DFT results

hexagonal GeSiC2 [P-6m2], at 1.5 GPa by r²SCAN+D3(BJ) -> lattice constant a 3.140 Å, lattice constant c 6.701 Å, density 3.619 g/cm³, mean distance to the nearest neighbour 1.813 Å, shortest distance from Ge to its first shell of neighbours 1.813 Å, longest distance from Ge to its first shell of neighbours 1.813 Å
orthorhombic K3AuSn4 [Pmmn], at 1 GPa by DFT-HSE06 -> lattice constant a 6.954 Å, lattice constant b 12.30 Å, lattice constant c 6.548 Å, density 4.677 g/cm³, mean distance to the nearest neighbour 3.020 Å, shortest distance from Sn to its first shell of neighbours 2.785 Å
MgTaGe, (001) surface slab, ~14 Å thick, indexed on the ordered crystal's axes by DFT-PBEsol -> lattice constant a 3.966 Å, mean distance to the nearest neighbour 2.756 Å, height between the outermost atoms 11.64 Å
bytízite (Cu3SbSe3) by BLYP -> lattice constant a 8.183 Å, lattice constant b 10.743 Å, lattice constant c 7.516 Å; vs measured: a = 7.987, b = 10.614, c = 6.837 Å (diffraction, on the paper's own axes)
tetragonal CaMgY2 [P4mm], substitutional Zr impurity at the Ca site (Zr_Ca), substituted fraction x = 1/8 by DFT-r2SCAN -> lattice constant a 3.631 Å, lattice constant c 9.629 Å, mean distance from the doped site to its 12 nearest neighbours 3.477 Å, change in volume per atom -2.785 %
Ag12NiIn3 [P4/mmm], -2.4% uniaxial strain along [001] by DFT-r2SCAN -> lattice constant a 4.225 Å, lattice constant c 15.81 Å, density 9.988 g/cm³, mean distance to the nearest neighbour 2.864 Å, shortest distance from Ni to its first shell of neighbours 2.752 Å, longest distance from Ni to its first shell of neighbours 2.988 Å
rhombohedral MgCd6S7 [R3m] by DFT-HSE06 -> lattice constant a 4.147 Å, lattice constant c 70.82 Å, density 4.360 g/cm³, mean distance to the nearest neighbour 2.526 Å, shortest distance from Cd to its first shell of neighbours 2.542 Å, longest distance from Cd to its first shell of neighbours 2.554 Å
RbClO3 [R3m] by B3LYP -> lattice constant a 6.045 Å, lattice constant c 9.479 Å; vs measured: a = 6.092, c = 8.173 Å (diffraction)
pyrophanite (MnTiO3) by vdW-DF2 -> lattice constant a 5.218 Å, lattice constant c 14.562 Å; vs measured: a = 5.137 Å (ilmenite, 298 K)
tetragonal CdSnBi2 [I-42d] by DFT-r2SCAN -> lattice constant a 6.765 Å, lattice constant c 13.38 Å, density 7.041 g/cm³, mean distance to the nearest neighbour 2.912 Å, mean distance from Bi to its 4 nearest neighbours 2.919 Å
W10O29 [P2/m] by PBE+D3 (remark: D3 may have made this false) -> lattice constant a 12.230 Å, lattice constant b 3.795 Å, lattice constant c 23.958 Å, cell angle β 94.63 degrees; vs measured: a = 12.08, b = 3.782, c = 23.62 Å (polycrystal, powder X-ray diffraction, on the paper's own axes)
ZrTaTi2Si4 [Pmmm] by DFT-r2SCAN -> lattice constant a 3.674 Å, lattice constant b 4.509 Å, lattice constant c 7.577 Å, density 6.353 g/cm³, mean distance to the nearest neighbour 2.621 Å
tetragonal Mg2PtAg [P4/mmm] by DFT-r2SCAN -> lattice constant a 4.593 Å, lattice constant c 3.137 Å, density 8.822 g/cm³, mean distance to the nearest neighbour 2.781 Å
TaNb4VC3 [P3m1] by DFT-r2SCAN -> lattice constant a 3.097 Å, lattice constant c 14.68 Å
trigonal Au3In4Sb2 [P3m1], substitutional Ni impurity at the Au site (Ni_Au) (next to 7 In and 1 Sb), substituted fraction x = 1/12 by DFT-r2SCAN -> lattice constant a 4.645 Å, lattice constant c 11.71 Å, mean distance from the doped site to its 8 nearest neighbours 2.699 Å, change in volume per atom -1.529 %
sphalerite ZnSe by DFT-PBEsol -> lattice constant a 5.639 Å; vs measured: a = 5.668 Å (sphalerite, 298 K)
orthorhombic NaB15 [Imma] by DFT-r2SCAN -> lattice constant a 5.837 Å, lattice constant b 10.263 Å, lattice constant c 8.425 Å; vs measured: a = 5.847, b = 10.298, c = 8.415 Å (diffraction, on the paper's own axes)
SnSi4 [I-4m2], -1% biaxial strain in the (001) plane by DFT-r2SCAN -> lattice constant a 3.956 Å, lattice constant c 28.65 Å, density 3.422 g/cm³, mean distance to the nearest neighbour 2.409 Å, shortest distance from Sn to its first shell of neighbours 2.546 Å, longest distance from Sn to its first shell of neighbours 2.546 Å
SrPS4 [P-1] by DFT-HSE06 -> lattice constant a 6.457 Å, lattice constant b 7.380 Å, lattice constant c 7.599 Å, density 2.545 g/cm³, mean distance to the nearest neighbour 2.196 Å, shortest distance between two atoms 2.001 Å
cubic RbCoF3 [Pm-3m] by vdW-DF2 -> lattice constant a 4.223 Å; vs measured: a = 4.141 Å (cubic perovskite, 298 K)
zinc-blende CdTe [F-43m] by DFT-r2SCAN -> lattice constant a 6.558 Å, density 5.652 g/cm³, mean distance to the nearest neighbour 2.840 Å, mean distance from Te to its 4 nearest neighbours 2.840 Å; vs measured: a = 6.477 Å (cubic), density = 5.85 g/cm³ (cubic)
orthorhombic In3GaAs2Sb2 [Amm2], substitutional Al impurity at the In site (Al_In) (site 2 of 2), substituted fraction x = 1/12 by DFT-r2SCAN -> lattice constant a 4.367 Å, lattice constant b 8.801 Å, lattice constant c 12.42 Å, mean distance from the doped site to its 4 nearest neighbours 2.572 Å, change in volume per atom -1.434 %
D019 Mn3Ge, -2.25% [0001] uniaxial strain by DFT-r2SCAN -> lattice constant a 5.474 Å, lattice constant c 4.285 Å, density 7.093 g/cm³, mean distance to the nearest neighbour 2.649 Å, shortest distance from Mn to its first shell of neighbours 2.649 Å, longest distance from Mn to its first shell of neighbours 2.774 Å; vs measured: unstrained Mn3Ge (hexagonal DO19, P63/mmc): a = 5.36, c = 4.32 Å
orthorhombic In4Se3 [Pnnm] by r²SCANh -> lattice constant a 12.471 Å, lattice constant b 15.739 Å, lattice constant c 4.089 Å; vs measured: a = 15.29, b = 12.307, c = 4.081 Å (orthorhombic layered, powder XRD, on the paper's own axes)